DFT results

Compound & Space group & Functional & vib. entropy (50 K) [J/(mol K)] & vib. entropy (100 K) [J/(mol K)] & vib. entropy (200 K) [J/(mol K)] & vib. entropy (298 K) [J/(mol K)] & vib. entropy (600 K) [J/(mol K)] & vib. entropy (1000 K) [J/(mol K)] & expt. \\
\hline
Sr$_{2}$BaSi$_{3}$O$_{9}$ & P$\bar{1}$, no. 2 & r²SCAN & 27 & 86 & 200 & 294 & 504 & 681 & - \\
ordered MgSe$_{0.5}$S$_{0.5}$ & P$\bar{4}$m2, no. 115 & r²SCAN & 5.6 & 17.6 & 40.2 & 57.2 & 90.0 & 115.0 & - \\
OsCa$_{2}$O$_{6}$ & P4$_{2}$/mnm, no. 136 & r²SCAN & 14.4 & 49.5 & 121.5 & 182.7 & 316.8 & 425.7 & - \\
CrLaAsO & P4/nmm, no. 129 & r²SCAN & 12.4 & 40.0 & 87.6 & 122.0 & 188.0 & 238.0 & - \\
hexagonal InMnO$_{3}$ & P6$_{3}$cm, no. 185 & r2SCAN+U & 5.5 & 22.5 & 61.5 & 96.0 & 171.5 & 232.5 & - \\
CrIn$_{2}$F$_{5}$ & P$\bar{1}$, no. 2 & r2SCAN+U+rVV10 & 39.2 & 95.2 & 186.4 & 252.0 & 381.6 & 481.6 & - \\
Zr2Pt2InSb & I-42d & r²SCAN & 21.0 & 73.8 & 158.4 & 214.2 & 316.2 & 392.4 & - \\
cubic BiAuCa & - & r2SCAN+rVV10 & 25.8 & 60.0 & 105.6 & 134.4 & 185.7 & 223.8 & - \\
alpha-Y$_{2}$NCl$_{3}$ & - & r²SCAN & 18.0 & 59.4 & 130.2 & 181.2 & 279.0 & 354.0 & - \\
WO3 & P212121 & r²SCAN & 4.8 & 18.4 & 48.8 & 75.2 & 132.4 & 180.4 & WO3 (P21/c): standard entropy 75.92 J/(mol K) (298.15 K, evaluated compilation) \\
Co$_{2}$MgSbO$_{6}$ & R3, no. 146 & r2SCAN+U & 5 & 27 & 92 & 156 & 302 & 422 & - \\
K$_{2}$PbS$_{2}$O$_{8}$ & R$\bar{3}$m, no. 166 & r²SCAN & 44 & 117 & 230 & 313 & 494 & 646 & - \\
MgSrBaSb$_{2}$ & Cmc2$_{1}$, no. 36 & r2SCAN+rVV10 & 36.0 & 91.5 & 166.0 & 213.5 & 299.0 & 362.5 & - \\
PtCuAg$_{2}$O$_{4}$ & P2/m, no. 10 & r²SCAN & 35.2 & 80.8 & 154.4 & 212.8 & 334.4 & 432.8 & - \\
AgS2O7 & P-1 & r²SCAN & 27 & 70 & 142 & 201 & 333 & 448 & - \\
KPdPS4 & P42/mnm & r2SCAN+rVV10 & 35.0 & 82.6 & 160.3 & 217.0 & 329.7 & 417.2 & - \\
orthorhombic CdCu$_{2}$GeS$_{4}$ & - & r²SCAN & 33.6 & 90.4 & 186.4 & 255.2 & 388.0 & 488.0 & - \\
Ba$_{5}$Sb$_{3}$F & I4/mcm, no. 140 & r2SCAN+rVV10 & 96.3 & 210.6 & 351.9 & 438.3 & 594.0 & 708.3 & - \\
B2 ZrCo & Pm-3m & r²SCAN & 4.4 & 19.8 & 47.0 & 65.4 & 99.2 & 124.6 & - \\
YLa$_{3}$S$_{6}$ & R$\bar{3}$, no. 148 & r2SCAN+rVV10 & 38 & 114 & 243 & 332 & 500 & 626 & - \\
ordered Na$_{1.5}$Li$_{1.5}$CrF$_{6}$ & Ia$\bar{3}$d, no. 230 & r2SCAN+U & 13 & 55 & 144 & 219 & 374 & 497 & - \\
WHg$_{2}$O$_{4}$ & C2/c, no. 15 & r2SCAN+rVV10 & 36.4 & 81.2 & 151.2 & 203.0 & 310.1 & 395.5 & WHg2O4 (phase not stated): standard entropy 222 J/(mol K) (298 K) \\
CuRb$_{2}$Cl$_{4}$ & Cmce, no. 64 & r2SCAN+rVV10 & 47.6 & 120.4 & 222.6 & 287.7 & 407.4 & 496.3 & - \\
InAuCu$_{2}$S$_{4}$ & I$\bar{4}$2m, no. 121 & r²SCAN & 52.0 & 113.6 & 212.8 & 283.2 & 416.8 & 517.6 & - \\